Simulation summary

1. trigonal O2SeSr2TeZn2 (P3m1), free carriers (electrons): r2SCAN+SOC highest power factor over relaxation time (300 K) 2.4 ×10¹⁰ W/(m K² s), highest power factor over relaxation time (600 K) 7.0 ×10¹⁰ W/(m K² s), highest power factor over relaxation time (900 K) 11 ×10¹⁰ W/(m K² s)
2. monoclinic As2CuO6 (C2/c): r2SCAN+U electrons per atom (filled shells, O 2p) 5.0, band centre from the valence band top (filled shells, O 2p) -3.24 eV
3. monoclinic Cu2S4SiZn (Pc), substitutional nitrogen impurity at the sulfur site (N_S), site 2a: 0.16 0.17 0.5: r2SCAN with HSE06 band edges (remark: further charges may be stable) zero phonon line (electron capture at charge 0) 2.34 eV, relaxation energy (electron capture at charge 0) 0.16 eV, mean phonon energy (electron capture at charge 0) 55 meV, lower bound on the Huang Rhys factor (electron capture at charge 0) 2.9, classical barrier to nonradiative capture (electron capture at charge 0) 7.51 eV, emission peak if radiative (electron capture at charge 0) 2.18 eV
4. MgSe (Pm-3n): r2SCAN+rVV10 mean Bader charge (Mg) 1.66 e, mean Bader charge (Se) -1.66 e
5. scheelite-type CaO4W, T = 600 K: r2SCAN cubic forces at classical thermal displacements percent of harmonic 20, four phonon percent of heat carrying phonons scattering 10, tunnelling percent of conductivity 29
6. monoclinic BiIn2LaSe4 (P2/m): MACE-MPA-0 (machine-learned potential) lowest optical phonon at the zone centre (negative if imaginary) 25.38 cm⁻¹
7. tetragonal Mn4Si7 (P-4c2): r2SCAN and PBEsol+U strongest infrared line 445 cm-1, strongest infrared line's intensity 5581 km/mol, total infrared intensity 21562 km/mol, highest polar longitudinal frequency 543 cm-1
8. Ca3BiSb (Pmmn): r2SCAN+SOC (remark: The undoped crystal's own electrons and holes change the coefficient by 10 μV/K or more up to 10¹⁸ per cm³ at 600 K and up to 10¹⁹ at 900 K, and the second set's often at heavier doping and lower temperature too. Those values hang on the gap, and on giving electrons and holes the same relaxation time. r2SCAN usually makes a gap too narrow) undoped Seebeck coefficient (600 K) 102 μV/K
9. monoclinic Ag2F6Ir (C2/m): r2SCAN calculated band gap 0.17 eV
10. BaNiF6(11-20) [R-3m] on top of InSe(0001) [P63/mmc]: r2SCAN+rVV10 with HSE06 band edges valence offset (film less substrate) -3.58 eV, conduction offset (film less substrate) -0.72 eV
11. Bi2Te3 (R3m), at 600 K: r2SCAN+rVV10 frequency below which heat is carried (50%) 21 cm-1, frequency below which heat is carried (90%) 76 cm-1
12. CuNbO3 (R-3c): HSE06 calculated band gap 1.39 eV; vs expt.: CuNbO3 (C2/m): band gap = 2.0 eV
13. CaLaAl2 (Amm2): r2SCAN plasma frequency 2.46 eV, rms Fermi velocity 2.79 ×10⁵ m/s, resistivity times mean free path 24.3 ×10⁻¹⁶ Ω m², lowest plasma frequency 2.05 eV, highest plasma frequency 2.76 eV, resistivity times mean free path along best axis 22.2 ×10⁻¹⁶ Ω m²
14. monolayer PtSe2/Ag(100): r2SCAN+rVV10 unrelaxed work of separation 0.902 J/m², spacing 2.52 Å, work function of the contact 4.35 eV
15. Pb5Zr2Ti3O15 (Pmm2): r2SCAN electrons per atom (filled shells, Pb 6s) 1.8, band centre from the valence band top (filled shells, Pb 6s) -5.67 eV, electrons per atom (filled shells, Pb 6p) 0.9, band centre from the valence band top (filled shells, Pb 6p) -3.36 eV, electrons per atom (filled shells, Zr 4d) 1.8, band centre from the valence band top (filled shells, Zr 4d) -3.55 eV
16. monoclinic In2ScY6 (C2/m): r2SCAN (remark: metallic, and in good metals electrons carry most of the heat) bulk over shear modulus 1.78, longitudinal sound speed 4.17 km/s, transverse sound speed 2.36 km/s, mean sound speed 2.63 km/s, Debye temperature 253 K, minimum lattice thermal conductivity 0.52 W/(m K)
17. tetragonal GeRh2V (I4/mmm): r2SCAN+SOC orbital moments (spins along c, V) 0.006 μB
18. cubic Cr4CuFeSe8 (F-43m): r2SCAN mean phonon frequency 176 cm-1, Debye temperature of the mean phonon frequency 337 K, widest phonon gap 13 cm-1, zero point energy 32.7 meV/atom, isochoric specific heat at 298 K 0.340 J/(g K)
19. orthorhombic CaP2Rh5 (Immm): r2SCAN shear modulus 62.8 GPa, Young's modulus 169 GPa, Poisson ratio 0.34, density 8.36 g/cm³, hydrostatic bulk modulus 177 GPa, universal anisotropy index 2.3
20. hexagonal Al3Rh2Y (P6/mmm): r2SCAN field gradient Vzz (Y) 10.2 ×10²¹ V/m², field gradient's asymmetry (Y) 0.00, field gradient Vzz (Rh) 6.42 ×10²¹ V/m², field gradient's asymmetry (Rh) 0.00, field gradient Vzz (Al) 3.21 ×10²¹ V/m², field gradient's asymmetry (Al) 0.93
21. tetragonal BaInMgPt2 (I-4m2): r2SCAN elastic constant (C11) 105 GPa, elastic constant (C12) 52.8 GPa, elastic constant (C13) 68.5 GPa, elastic constant (C33) 126 GPa, elastic constant (C44) 26.3 GPa, elastic constant (C66) 21.5 GPa
22. CsRb3AuBr3 (Amm2): r2SCAN static permittivity 5.2
23. rhombohedral Al3O6Sc (R-3): r2SCAN+D3(BJ) (remark: without LO-TO splitting) top optical phonon 818 cm-1
24. orthorhombic GaIn5Sb6 (C222): PET-MAD-S 1.6 (machine-learned potential) shear modulus (Hill average) 21.91 GPa, Young's modulus (Hill average) 56.31 GPa, Poisson's ratio (Hill average) 0.285, Vickers hardness (empirical estimate) 3.308 GPa, longitudinal speed of sound in a polycrystal 3.605 km/s, transverse speed of sound in a polycrystal 1.977 km/s